PBEsol+DMFT gives PtPdTa₆ (Pm-3, No. 200) (+0.8% uniaxial strain along [111]) a Sommerfeld constant of 16.576 mJ/(mol K²). r2SCAN meta-GGA predicts that Y₇La (Fm-3m, No. 225) has a hull distance of 70 meV atom⁻¹, a cohesive energy (E_coh) of 4.03 eV/atom, an electronic DOS g(E_F) of 1.35 per eV per atom, a γ_band of 25.44 mJ/(mol K²) and a density ρ of 4.64 g cm⁻³. r2SCAN meta-GGA predicts that Ag4Cu3F10 (I4/mmm) has a hull distance of 49 meV atom⁻¹, a cohesive energy (E_coh) of 3.36 eV/atom, an electronic DOS g(E_F) of 0.15 per eV per atom, a γ_band of 5.9 mJ/(mol K²) and a density ρ of 6.21 g cm⁻³. PBEsol+DMFT predicts that Co₂Ge (dicobalt germanide) (Fm-3m, No. 225) has a Sommerfeld constant of 21.816 mJ/(mol K²). r2SCAN meta-GGA predicts that AuAl with 5/12 of the Au sublattice occupied by Ag and 6/12 of the Al sublattice by Ga (remark: it fails the test of stability) has a volume change on formation from the elements of -1.15 %, a heat of formation (ΔH_form) of -0.191 eV/atom and an energy above the convex hull of competing phases of 0.083 eV/atom. PBEsol+DMFT gives GaFeSc₂C (P4/mmm, No. 123) a Sommerfeld constant of 10.785 mJ/(mol K²). PBEsol+DMFT gives GaNb₄O₈ (F-43m, No. 216) a Sommerfeld constant of 12.75 mJ/(mol K²). r2SCAN+rVV10 gives AgAlSe₂ (silver aluminium diselenide) (P-4m2, No. 115) a vibrational entropy at 50 K of 29.6 J/(mol K), a vibrational entropy at 100 K of 64.4 J/(mol K), a vibrational entropy at 200 K of 116.4 J/(mol K), a vibrational entropy at 298 K of 152.0 J/(mol K), a vibrational entropy at 600 K of 218.8 J/(mol K) and a vibrational entropy at 1000 K of 269.2 J/(mol K). r2SCAN+rVV10 gives 1T-zirconium(IV) telluride (ZrTe2) (P-3m1, No. 164) a 300 K volume of 31.38 Å3/atom, a ρ(300 K) of 6.11 g cm⁻³, a static bulk modulus B_0 of 26 GPa, a 0 K bulk modulus of 25 GPa, a 300 K bulk modulus of 23 GPa and a Cp at 300 K of 74.1 J/(mol K). Experiment gives it a density of 6.38 g/cm³ and a heat capacity of 74.1 J/(mol K) (298.15 K, low-temperature calorimetry). r2SCAN+rVV10 predicts that Ca₂Ge₂Sb (P4/mbm, No. 127) has a hull distance of 109 meV atom⁻¹, a cohesive energy (E_coh) of 3.75 eV/atom, an electronic DOS g(E_F) of 0.22 per eV per atom, a γ_band of 2.60 mJ/(mol K²), a density ρ of 4.69 g cm⁻³ and a DFT+SOC formation energy of -0.684 eV/atom. r2SCAN meta-GGA gives CuRh₂Mg₃YGd₂ (Amm2, No. 38) a hull distance of 5 meV atom⁻¹, a cohesive energy (E_coh) of 4.05 eV/atom, an electronic DOS g(E_F) of 0.62 per eV per atom, a γ_band of 13.23 mJ/(mol K²) and a density ρ of 6.58 g cm⁻³. r2SCAN meta-GGA gives Pd₃Ca₇ (P6₃mc, No. 186) a hull distance of 19 meV atom⁻¹, a cohesive energy (E_coh) of 3.17 eV/atom, an electronic DOS g(E_F) of 0.61 per eV per atom, a γ_band of 14.3 mJ/(mol K²) and a density ρ of 3.37 g cm⁻³.